With DFT (r2SCAN), we obtain for Mg4S2SeTe (space group Cm) a bulk modulus of 50 GPa.

With r2SCAN+rVV10, we obtain for C7H7NO4S (space group P21/c) a volume of 9.7 Å³/atom.

With DFT (r2SCAN), we obtain for hexagonal SnMn3 (under an applied pressure of 2 GPa) an elastic constant C13 of 29.27 GPa, an elastic constant C33 of 169.8 GPa, an elastic constant C44 of 63.98 GPa, a largest spin moment on one atom of 3.758 μB, a Poisson's ratio (Hill average) of 0.166 and a longitudinal speed of sound in a polycrystal of 4.494 km/s. Experiment gives SnMn3 (hexagonal kagome, antiferromagnetic, P63/mmc) at ambient pressure a C13 of 18.1 GPa (single crystal, 300 K, resonant ultrasound spectroscopy), a C33 of 165.3 GPa (single crystal, 300 K, resonant ultrasound spectroscopy) and a C44 of 52 GPa (single crystal, 300 K, resonant ultrasound spectroscopy). Experiment gives SnMn3 (hexagonal, AB-stacked breathing kagome, P63/mmc) at ambient pressure an ordered moment of 3 μB (for Mn, neutron diffraction).

With DFT (r2SCAN), we obtain for an isolated Mo solute atom in intermetallic SrCo2Al9 (space group P6/mmm) (remark: it replaces Co) a heat of solution at saturation of 1.98 eV and a change of volume of 13.7 Å³ per solute atom.

With DFT (r2SCAN), we obtain for ZrTa2Ga2 (space group P4/mbm) a reflectance (450 nm) of 45 %, a reflectance (550 nm) of 45 %, a reflectance (633 nm) of 46 % and a reflectance (650 nm) of 46 %.

Calculations on a N atom occupying an O lattice site neighboring an interstitial H atom in cubic scandia with hybrid DFT (HSE06) (remark: N_O–H_i(+5) may not be converged) yield a net spin moment (charge +5) of 1 μB.

With BEEF-vdW, we obtain for PtAgRu6 (space group P4/mmm) a density of states within about 0.2 eV of the Fermi level of 1.423 states/eV per atom.

With DFT (r2SCAN), we obtain for a (211)-oriented intermetallic MgCuZn surface (space group Imma) an adsorption energy of whole NH3 in r2SCAN of -0.97 eV.

With r2SCAN+rVV10, we obtain for AuZnBi (space group R-3m) a states at the Fermi level per eV per atom of its element (Au 5d) of 0.080, a states at the Fermi level per eV per atom of its element (Zn 3d) of 0.009, a states at the Fermi level per eV per atom of its element (Bi 6s) of 0.027 and a states at the Fermi level per eV per atom of its element (Bi 6p) of 0.73.

With DFT (r2SCAN), we obtain for LaVSi3 (lanthanum vanadium silicide) (space group P63/mmc) an elastic constant (C11) of 242 GPa, an elastic constant (C12) of 65.0 GPa, an elastic constant (C13) of 31.3 GPa, an elastic constant (C33) of 162 GPa and an elastic constant (C44) of 74.1 GPa.

With r2SCAN+rVV10, we obtain for Cs2Ce2CrSe6 (cesium cerium chromium selenide) (space group C2/m) a site moments (Ce) of 0.61 μB and a site moments (Cr) of 2.97 μB.

With DFT (r2SCAN), we obtain for the La 3d core level of orthorhombic LaScO3 (space group Pnma) (reference: fcc lanthanum, in space group 225) an initial state part of the shift of -3.40 eV.